DFT results

| compound | space group | case | functional | mean atomic volume [Å^3/atom] | experiment |
|---|---|---|---|---|---|
| YSc2AlN4 | Cmmm, orthorhombic | +2.4% (010) biaxial strain | DFT-PBEsol | 11.5 | - |
| Co6ZnGa5 | Cmmm | - | DFT (r2SCAN) | 11.7 | - |
| ScAlSiO5 | P-1 | - | r2SCAN+rVV10 | 10.3 | - |
| LaSc0.125Ti0.875O3 | Pnma, orthorhombic | configurationally random alloy | r2SCAN+U | 12.7 | - |
| FePO4·H2O | C2/c | - | r2SCAN+U | 9.8 | - |
| SrHfF6 | R-3 | - | PET-MAD-S 1.6 (machine-learned potential) | 21.3 | SrHfF6 (P21/c): volume 15.94 Å³/atom (293 K, diffraction) |
| RhCu2Au | P4/mmm, tetragonal | - | DFT (r2SCAN) | 13.6 | - |
| Zr5C4Cl2 | P-3m1, trigonal | - | DFT (r2SCAN) | 15.7 | - |
| Ba2MgCaSe4 | P2/m, monoclinic | - | DFT (r2SCAN) | 29.6 | - |
| MgIrRhAl | F-43m, cubic | +3% (001) biaxial strain | PET-OMat-S (machine-learned potential) | 14.8 | - |
| Ni4AlGeO8 | R3m | - | r2SCAN+U | 9.8 | - |
| K2NaLiSSe | Pmm2, orthorhombic | +0.5% (100) biaxial strain | PET-MAD-S 1.6+D3(BJ) (machine-learned potential) | 24.7 | - |